Within HSE12s, Ca6Al2C in #12 is found to have a calculated band gap of 0.0 eV.

Within hybrid DFT (HSE06), tellurium dioxide in #19 is found to have a calculated band gap of 4.1 eV. In the lab, TeO2 (amorphous) shows an optical gap of 3.79 eV (UV optical absorption).

Within DFT (r2SCAN), Zr7N9 in #162 is found to have a calculated band gap of 0.0 eV.

Within r2SCAN+rVV10, Ba2CaLaS4 in #10 is found to have a calculated band gap of 0.0 eV.

Pt2AuIn in I4/mmm was studied in DFT (r2SCAN), where its calculated band gap equals 0.0 eV.

Within hybrid DFT (HSE06), zirconium titanate in #119 (m/n superlattice, m = 1, n = 1) is found to have a calculated band gap of 3.8 eV. As measured, ZrTiO4 (alloy, Pbcn) has a band gap of 3.65 eV (diffuse reflectance at room temperature).

Within hybrid DFT (HSE06), Mg2Cr2O7 in #2 is found to have a calculated band gap of 1.6 eV.

hafnium oxide in #137 (+3% (110) biaxial strain) was studied in DFT (r2SCAN), where its calculated band gap equals 5.1 eV. In experiments on unstrained HfO2 (monoclinic, P21/c), the band gap is 5.7 eV.

Cs2RuCl5Br in #107 (uniaxial strain ∥ [100]: +1.5%) was studied in AM05, where its calculated band gap equals 0.0 eV.

Within evGW0@r2SCAN, Zr2N2O in #139 is found to have a calculated band gap of 2.9 eV.

Cs2VCl6 in #139 was studied in r2SCAN+U+rVV10, where its calculated band gap equals 1.0 eV.

AuBe5-type GdCu5 was studied in DFT (r2SCAN), where its calculated band gap equals 0.0 eV.

Within DFT (r2SCAN), Cr2Ni3Rh3 in #47 is found to have a calculated band gap of 0.0 eV.

Within hybrid DFT (HSE06), Al2Th2O5S2 in #139 is found to have a calculated band gap of 2.6 eV.

Within hybrid DFT (HSE06), CuIn3P2S2 in #115 is found to have a calculated band gap of 1.1 eV.

Within hybrid DFT (HSE06), a randomly substituted solid solution of ZnSi0.75Sn0.25As2 in #122 is found to have a calculated band gap of 1.7 eV.

Within GW (G0W0 from r2SCAN), ZnS in P63mc is found to have a calculated band gap of 3.7 eV. In the lab, ZnS (phase not stated) shows a band gap of 3.8 eV (n-type).

Within hybrid DFT (HSE06), rubidium metasilicate in #14 is found to have a calculated band gap of 5.2 eV.

Within DFT (r2SCAN), Rb2PtNpO6 in I4/mmm is found to have a calculated band gap of 0.0 eV.

Within r2SCAN+rVV10, Bi2SbSe4 in #12 is found to have a calculated band gap of 0.0 eV.

Within HSEsol, CuAgCdSiTe4 in C2 is found to have a calculated band gap of 1.1 eV.

LaAlF6 in #225 was studied in BEEF-vdW, where its calculated band gap equals 5.8 eV.

Pd6Sn2Sb in #189 was studied in DFT (r2SCAN), where its calculated band gap equals 0.0 eV.

K3Y3ZrS8 in #166 was studied in r2SCAN+rVV10, where its calculated band gap equals 2.2 eV.

Within DFT (r2SCAN), La2NiIr4Sb3 in #115 is found to have a calculated band gap of 0.0 eV.

Within B3PW91, YScCu2O4 in #164 (-2.4% (0001) biaxial strain) is found to have a calculated band gap of 4.2 eV.

CdPbSe2 in #12 was studied in hybrid DFT (HSE06), where its calculated band gap equals 0.7 eV.

pentacalcium trialuminate in #36 was studied in GW (G0W0 from r2SCAN), where its calculated band gap equals 7.2 eV.

Within hybrid DFT (HSE06), YbZnN in P4/nmm is found to have a calculated band gap of 0.0 eV.

NaMgGeSe3 in #12 was studied in hybrid DFT (HSE06), where its calculated band gap equals 3.0 eV.

Cu3GeO2(PO4)2 in #11 was studied in hybrid DFT (HSE06), where its calculated band gap equals 4.2 eV.

Within DFT (PBEsol), MgAu2O4 in I41/a is found to have a calculated band gap of 1.6 eV.